Simulation summary

Sc2ZrTe4 (space group C2/m) was studied in r2SCAN, where its volume per atom equals 29 Å³ per atom.

Hg1 Pb2 Se6 Sn3 (space group C2/m, no. 12) was studied in r2SCAN, where its volume per atom equals 28 Å³ per atom.

Ag2 Ga1 Y3 (space group P$\bar{3}$m1, no. 164) was studied in r2SCAN, where its volume per atom equals 24 Å³ per atom.

RuGe (space group Pm-3m) was studied in r2SCAN, where its volume per atom equals 14 Å³ per atom.

Within PET-MAD-S 1.6 (machine-learned potential), Cd1 Hg3 Mg1 Se5 (space group Imm2, no. 44) is found to have a volume per atom of 29 Å³ per atom.

Within r2SCAN, ScHf2Sb (space group I-4) is found to have a volume per atom of 23 Å³ per atom.

Pt1 S8 Sn2 Ti1 (space group Cm, no. 8) was studied in rev-vdW-DF2, where its volume per atom equals 21 Å³ per atom.

Within BEEF-vdW, In2AlNAs2 (space group P-3m1) is found to have a volume per atom of 19 Å³ per atom.

Within r2SCAN, As1 In1 Pb1 Se1 (space group R3m, no. 160) is found to have a volume per atom of 34 Å³ per atom.

SnF4 (space group I4/mmm) was studied in MS2, where its volume per atom equals 14 Å³ per atom. In the lab, SnF4 (I4/mmm) shows a volume of 13.01 Å³/atom (diffraction).

Au6 Pd1 (space group R$\bar{3}$m, no. 166) was studied in r2SCAN, where its volume per atom equals 17 Å³ per atom.

MgGeO3 (space group R3) (R3 order with 88% unlike pairs) was studied in r2SCAN, where its volume per atom equals 10 Å³ per atom. Experimentally, MgGeO3 (C2/c) has a volume of 10.88 Å³/atom (293 K, diffraction).

Within r2SCAN, F6 Ir1 Na1 (space group R$\bar{3}$, no. 148) (-1.5% [1$\bar{1}$00] uniaxial strain) (remark: doubtful: two programs disagree under PBEsol) is found to have a volume per atom of 14 Å³ per atom.

Within r2SCAN, BaCa2NP (space group P4/mmm) (at 1.5 GPa) is found to have a volume per atom of 24 Å³ per atom.

Within HSE06, Al1 In1 O6 Sn1 Sr1 (space group R3, no. 146) is found to have a volume per atom of 12 Å³ per atom.

SrCo2Al3 (space group P6/mmm) was studied in MS-B86bl, where its volume per atom equals 17 Å³ per atom.

Within r2SCAN+D3(BJ), Bi1 I1 Se1 (space group P2$_{1}$/m, no. 11) ((100) in-plane biaxial strain of -0.5%) is found to have a volume per atom of 36 Å³ per atom. When unstrained Bi1 I1 Se1 (Pnma) is measured, the volume is 32.34 Å³/atom (293 K, diffraction).

Within PET-OMat-S (machine-learned potential), Co2 Fe1 Ru1 Sc2 Zr2 (space group I4mm, no. 107) is found to have a volume per atom of 16 Å³ per atom.

Within r2SCAN+rVV10, Ag1 In1 Mg1 Se3 (space group I$\bar{4}$2d, no. 122) is found to have a volume per atom of 27 Å³ per atom.

Nb1 Pt3 Ru6 Ta2 (space group C2/m, no. 12) (at 6 GPa) was studied in HSEsol, where its volume per atom equals 14 Å³ per atom.

Ga1 P1 was studied in r2SCAN, where its volume per atom equals 20 Å³ per atom. In experiments on it, the volume is 20.24 Å³/atom (diffraction).

Within r2SCAN, Cu1 Ge2 Ir1 Y1 (space group I$\bar{4}$m2, no. 119) is found to have a volume per atom of 17 Å³ per atom.

α-Hf was studied in revPBE+D3, where its volume per atom equals 22 Å³ per atom. Experiment gives it a volume of 22.38 Å³/atom (diffraction).

Within PBEsol, Ba1 Fe1 La1 O6 Sr1 (space group F$\bar{4}$3m, no. 216) (remark: not the ground state) is found to have a volume per atom of 14 Å³ per atom.

CaRu2Sb2 (space group I4/mmm) was studied in MS-PBEl, where its volume per atom equals 22 Å³ per atom.

Ac3 S7 U1 (space group Cmcm, no. 63) was studied in r2SCAN+rVV10, where its volume per atom equals 29 Å³ per atom.

CaNiPd3Ga6 (space group P-6m2) was studied in HSE06, where its volume per atom equals 16 Å³ per atom.

Within r2SCAN, As1 Co1 S1 (space group Pmn2$_{1}$, no. 31) is found to have a volume per atom of 15 Å³ per atom. In the lab, As1 Co1 S1 (Pca21) shows a volume of 14.49 Å³/atom (diffraction).

Within PET-MAD-S 1.6 (machine-learned potential), Ag2 Be1 Hf1 S4 (space group I$\bar{4}$2m, no. 121) is found to have a volume per atom of 21 Å³ per atom.

Within SevenNet-l3i5 (machine-learned potential), Br1 F2 Rb1 (space group R$\bar{3}$m, no. 166) (remark: doubtful: it relaxed to a cell whose proportions differ from the given one's by over 8%) is found to have a volume per atom of 27 Å³ per atom.

Within HSE06, Ba2 Br6 In1 K1 (space group R3, no. 146) is found to have a volume per atom of 43 Å³ per atom.

NiAs-type NbS was studied in r2SCAN+rVV10, where its volume per atom equals 15 Å³ per atom. Experimentally, NbS (P63/mmc) has a volume of 15.42 Å³/atom (diffraction).